composition, source, volume of the conventional unit cell [Å³]
"CuFeS2 (α-chalcopyrite, tetragonal, I-42d, Z = 4, powder, X-ray diffraction)", experimental, 291.5
"MnGa2O4 (Fd-3m, Z = 8, powder diffraction)", experimental, 603.6